orthorhombic InGa$_{3}$N$_{4}$ in Pmm2 was studied in r²SCAN, where its calculated energy gap equals 1.24 eV. Experiment gives InGa3N4 (alloy, P63mc) a band gap of 2.55 eV (film, 105 nm, 295 K, optical transmission).
Within HSE06, orthorhombic CsRbAgBr$_{4}$ in Cmcm is found to have a calculated energy gap of 0.00 eV.
Within r²SCAN, tetragonal La$_{2}$Zn$_{5}$Ga$_{3}$ in P$\bar{4}$m2 is found to have a calculated energy gap of 0.00 eV.
Within HSE06, rhombohedral Li$_{2}$MnBr$_{6}$ in R$\bar{3}$ is found to have a calculated energy gap of 1.27 eV.
trigonal InAl$_{3}$N$_{2}$As$_{2}$ in P3m1 was studied in vdW-DF2, where its calculated energy gap equals 0.00 eV.
Within HSE06, trigonal B$_{3}$P$_{2}$Sb in P3m1 (biaxially strained by +0.5% in the (0001) plane) is found to have a calculated energy gap of 0.90 eV.
Within GW (G0W0@r2SCAN), rhombohedral ZnSiF$_{6}$ (zinc hexafluorosilicate) in R$\bar{3}$ is found to have a calculated energy gap of 11.34 eV.
trigonal CaMgZn$_{2}$O$_{2}$S$_{2}$ in P3m1 (superlattice with a 2 + 2 repeat) was studied in sX-LDA, where its calculated energy gap equals 2.43 eV.
hexagonal GaRe$_{3}$N$_{6}$ in P6$_{3}$22 was studied in HSE06, where its calculated energy gap equals 0.98 eV.
Within RS-DDH, P2Se3S in Cm is found to have a calculated energy gap of 0.78 eV.
tetragonal Mg$_{3}$Cu$_{2}$In in P4/mmm (at the lattice parameters of Mg$_{3}$Au$_{2}$In) was studied in HSE06, where its calculated energy gap equals 0.00 eV.
Within HSE06, monoclinic AcAl$_{2}$CrO$_{6}$ in C2/c is found to have a calculated energy gap of 4.63 eV.